C7BrNF4 (Pna21, 52 atoms per cell, 180 K, diffraction) | measured | unit-cell volume 745.6 Å³
AgF2 (Pbca, 12 atoms per cell, diffraction) | measured | unit-cell volume 165.6 Å³